Calculated properties

Ba2Rh2Zn (space group Immm, #71) was studied in PET-MAD-S 1.6 (machine-learned potential), where its polycrystalline shear modulus in the Voigt-Reuss-Hill approximation equals 18.51 GPa, its VRH Young's modulus equals 49.94 GPa, its total energy with respect to the R-3m structure equals 23.10 meV per atom, its ν_H equals 0.349, its longitudinal wave velocity of the polycrystalline aggregate equals 3.266 km s⁻¹ and its transverse elastic wave velocity in the polycrystal equals 1.574 km s⁻¹.

Within r2SCAN shifted to the HSE06 gap, HgPu(PO4)2 (space group C2/m) is found to have a lowest photon energy with direct absorption coefficient α_dir ≥ 1 μm⁻¹ of 3.39 eV, a computed optical absorption onset relative to E_g of 0.46 eV, a lowest photon energy with direct absorption coefficient α_dir ≥ 10 μm⁻¹ of 4.78 eV, an absorption coefficient at 589 nm from direct transitions of 0.00 per μm and an ideal PCE at 0.5 μm absorber thickness (direct transitions only) of 1.2 %.

TaTi3Si4C8 (space group R3m, #160) (at 2 GPa) was studied in r2SCAN+SOC, where its DOS within ~0.4 eV of E_F equals 0.162 states/eV per atom.

Within r2SCAN, LaNi2B2 (space group C2/c, #15) is found to have a ρλ along the worst axis of 20.0 ×10⁻¹⁶ Ω m².

Zr5Se4 (space group I4/m, #87) was studied in r2SCAN, where its bulk modulus K equals 84 GPa.

NdIr4B4 (space group P42/n, #86) was studied in r2SCAN, where its average volume per atom equals 12.9 Å³ per atom. As measured, NdIr4B4 (P42/n) has a volume of 12.81 Å³/atom (diffraction).

rhombohedral MnTiO3(0001) with a L12 VRh3(111) overlayer was studied in r2SCAN+rVV10, where its shortest nearest-neighbor distance across the interface equals 1.96 Å and its dipole-induced potential shift at the interface equals 2.40 eV.

Within r2SCAN+U+rVV10 shifted to the HSE06 gap, RbSn2VF8 (space group P-1, #2) is found to have a real part of the refractive index at 589 nm with the electric field 55° off the a axis of 1.66, an index of refraction at 28° to the b-axis for a wavelength of 589 nm of 1.69 and a n (λ = 589 nm, E at 34° to c) of 1.73.